Computed values

| compound | symmetry | case | theory | remark | result | experiment |
|---|---|---|---|---|---|---|
| ordered Nb$_{0.5}$Ta$_{0.5}$ | #123 | in the ZrTa lattice | DFT (LDA) | - | density of states within about 0.2 eV of the Fermi energy 1.286 states/eV per atom; average Fermi velocity 5.091 10⁵ m/s | - |
| CHAsO | Pmn21 | - | optB86b-vdW | - | calculated band-gap energy 2.52 eV | - |
| RbO$_3$Br | #160 | - | DFT (PBEsol) | without LO-TO splitting | highest Γ-point phonon frequency 772 cm⁻¹ | - |
| ZrCuSi | #194 | - | DFT (r2SCAN) | - | calculated density 6.41 g/cm³; cohesive energy 5.42 eV/atom; DOS at the Fermi level 0.463 per eV per atom | - |
| LuAlF$_6$ | #148 | - | r2SCAN+rVV10 | - | E$_f$ -4.13 eV/atom | - |
| Sc$_2$Ir$_5$SiB$_2$ | #127 | - | DFT (r2SCAN) | - | calculated density 13.94 g/cm³; energy above the lowest-energy combination of other phases -24 meV per atom; cohesive energy 7.00 eV/atom; DOS at the Fermi level 0.24 per eV per atom | - |
| Ru4AsP | P4mm | Sn substituting for As, 1 in 4 | revTPSS | - | density of states within about 0.4 eV of the Fermi energy 0.984 states/eV per atom | - |
| BaPb$_2$BrF$_5$ | #123 | - | r2SCAN+rVV10 | - | calculated density 7.23 g/cm³; energy above the lowest-energy combination of other phases 17 meV per atom; cohesive energy 4.51 eV/atom | - |
| HfTaH$_4$ | #123 | - | DFT (PBEsol) | - | electrical resistivity anisotropy ratio (max/min) 1.40; lowest principal resistivity ρ$_{min}$ at 300 K (phonon scattering only) 21.32 micro-ohm cm; line resistivity at 8 nm linewidth and 300 K (square cross-section) 32.3 micro-ohm cm; electron momentum relaxation time at 300 K (Drude model) 9.9 fs; ħω_p (PBEsol) 4.58 eV; resistivity due to phonon scattering at 77 K, calculated with Ziman's formula 4.79 micro-ohm cm | - |
| germanium telluride | #166 | spin-paired calculation | r2SCAN+rVV10 | - | volume per atom 28.5 Å³ per atom | GeTe (Fm-3m): volume 27.16 Å³/atom (diffraction) |
| Al$_3$P$_2$Sb | #156 | - | DFT (PBEsol) | without LO-TO splitting | highest Γ-point phonon frequency 429 cm⁻¹ | - |
| MgCu$_2$Be$_3$ | #160 | - | DFT (r2SCAN) | - | net spin moment 0.00 Bohr magnetons per atom | - |
| LaWO$_4$Br | #2 | - | a fit to the RPA's screening (on r2SCAN's bands) | - | inverse screening length 1.28 Å⁻¹ | - |
| LaAuSb2 | P4/nmm | - | r2SCAN+rVV10 | - | net spin moment 0.00 Bohr magnetons per atom | - |
| NiCuAl | #156 | - | DFT (PBEsol) | without LO-TO splitting | highest Γ-point phonon frequency 347 cm⁻¹ | - |
| K$_2$CuNbS$_4$ | #5 | - | DFT (r2SCAN) | - | pressure dependence of the mean index of refraction d⟨n⟩/dP 54.09 10⁻³ per GPa; maximum stress-optic coefficient 38.5 per TPa; maximum M$_2$ (longitudinal acoustic mode) 80.28 10⁻¹⁵ s³/kg | - |
| germanium diarsenide | #62 | - | hybrid DFT (HSE06) | - | calculated minimum vertical gap between the valence and conduction bands 0.86 eV | GeAs2 (orthorhombic GeAs2 type, Pbam): band gap 1.06 eV |
| 2H-tin disulfide | #164 | ε$_{biax}$ = +0.8% in the (0001) plane | PBEsol on HSE06 bands with spin–orbit coupling | - | one-third of the trace of the electron mobility tensor at 300 K 75.85 cm² V⁻¹ s⁻¹; electron mobility μ$_n$ (avg. in strained plane, T = 300 K) 79.42 cm² V⁻¹ s⁻¹; μ$_e$ at 300 K (⊥ strained plane) 68.72 cm² V⁻¹ s⁻¹; orientation-averaged mobility of holes at 300 K 19.61 cm² V⁻¹ s⁻¹; mean mobility of holes parallel to the strained plane at 300 K 6.176 cm² V⁻¹ s⁻¹; hole mobility μ$_⊥$ at 300 K (perpendicular to the strain plane) 46.46 cm² V⁻¹ s⁻¹ | unstrained SnS2 (P-3m1): electron mobility 51.5 cm²/(V s) (295 K, Hall mobility, highest value in a review's table) |
| PdV$_2$O$_6$ | #2 | - | DFT (r2SCAN) | - | E$_f$ -2.04 eV/atom | - |
| AlCr(BO$_3$)$_2$ | #148 | double counting: following, kelvin: 1200 | PBEsol+DMFT at 1200 K, paramagnetic | - | largest long-lived local moment along one axis in paramagnetic DMFT 3.0 Bohr magnetons; largest unscreened (instantaneous) local moment along one axis within DMFT 3.11 Bohr magnetons | - |
| In2NSb | P-4m2 | - | WC | - | density of states within about 0.2 eV of the Fermi energy 0.417 states/eV per atom; average Fermi velocity 4.837 10⁵ m/s | - |
| Sr$_2$MnInO$_5$ | #46 | - | r2SCAN+U | - | largest site-resolved magnetic moment 3.20 Bohr magnetons; saturation magnetization 0.00 T; energy gain of the FM state over the most stable alternative spin configuration -59 meV per magnetic atom | - |
| rock salt lithium iodide | - | - | DFT (PBE) | - | bulk modulus 20 GPa | bulk modulus 17 GPa (298 K) |
| ThMn$_2$B$_6$ | #71 | - | DFT (r2SCAN) | - | modulus of rigidity 199.3 GPa; E 453 GPa | - |